Calculated properties

formula; symmetry; case; method; remark; highest Γ-point phonon frequency [cm^-1]; experiment
ordered Mg0.25Hg0.75S; #121; -; PBEsol; without LO-TO splitting; 336; -
SmAsO4; I41/a; -; r2SCAN; without LO-TO splitting; 832; SmAsO4 (I41/amd): highest zone-centre phonon 879 cm⁻¹ (polarised Raman)
CaPdBi; #216; -; PET-OMAD-S (machine-learned potential); without LO-TO splitting; 188; -
ordered Mg0.4Cd0.6S; #160; external pressure of 2 GPa; PBEsol; without LO-TO splitting; 398; -
Na3Li2Cu3Ti4O12; P-62m; -; r2SCAN+U; without LO-TO splitting; 745; -
Cs2AgScBr6; Fm-3m; -; r2SCAN; without LO-TO splitting; 228; -
LaBi3S6; #11; -; r2SCAN+rVV10; without LO-TO splitting; 301; -
Ba2MgF6; #139; ε_biax = -0.75% in the (001) plane; r2SCAN; without LO-TO splitting; 543; -
YPtGe; #186; -; MACE-MPA-0 (machine-learned potential); without LO-TO splitting; 205; -
Na3SbS2Se2; #42; -; HSE06; without LO-TO splitting; 389; -
RbCrV2O7; #13; -; r2SCAN+U; without LO-TO splitting; 1043; -
Nb3Al2; #127; -; PBEsol; without LO-TO splitting; 478; -
ZrCo2P2; #164; under uniaxial strain of +1% in the [11-20] direction; HSE06; without LO-TO splitting; 423; -
In5Al2As5Bi2; R3m; -; PET-MAD-S 1.6 (machine-learned potential); without LO-TO splitting; 363; -
K3Cu(CN)4; #161; -; r2SCAN; without LO-TO splitting; 2144; highest zone-centre phonon 2094 cm⁻¹ (polarized infrared spectroscopy)
BaZnSnF6; #143; -; r2SCAN; without LO-TO splitting; 454; -
AgAs2O6; #12; -; r2SCAN; "has imaginary modes; without LO-TO splitting"; 745; -
Fe4RhPd3; #123; -; PET-OMat-S (machine-learned potential); without LO-TO splitting; 240; -
YAsO4; #88; in the unit cell of ScAsO4; r2SCAN; without LO-TO splitting; 920; unstrained YAsO4 (I41/amd): highest zone-centre phonon 896 cm⁻¹ (Raman)
BaBi4Ti4O15; I4/mmm; -; r2SCAN; "has imaginary modes; without LO-TO splitting"; 836; -
NbSiP; P4/nmm; +3% shear strain between [001] and [110]; PET-OMAD-S (machine-learned potential); without LO-TO splitting; 460; -
rock-salt YN; Fm-3m; +3% uniaxial strain along [001], other dimensions held; HSE06; without LO-TO splitting; 218; -
Co2ZnAl3; P4/mmm; -; PBEsol; without LO-TO splitting; 389; -
CdPb3Zn4Se8; #156; -; PBEsol; without LO-TO splitting; 214; -
CaSn2O4; #74; -; r2SCAN; without LO-TO splitting; 606; -
C16H12N8Te2; #2; -; r2SCAN+D3(BJ); without LO-TO splitting; 3222; -
RbHSeO4; P1; -; r2SCAN; without LO-TO splitting; 2738; -
TiGaCl6; #148; -; PBEsol; without LO-TO splitting; 283; -
La2PtAg; P4/mmm; -; PBEsol; without LO-TO splitting; 121; -
BaCuGaSn2; I4mm; -; PET-OMat-S (machine-learned potential); without LO-TO splitting; 172; -
NiSnP; #216; -; PBEsol; without LO-TO splitting; 193; -
B35 FeGe; -; under uniaxial strain of -3.6% in the [1-100] direction; PBEsol; without LO-TO splitting; 359; unstrained FeGe (cubic B20, P213): highest zone-centre phonon 290 cm⁻¹ (single crystal, far-infrared reflectivity)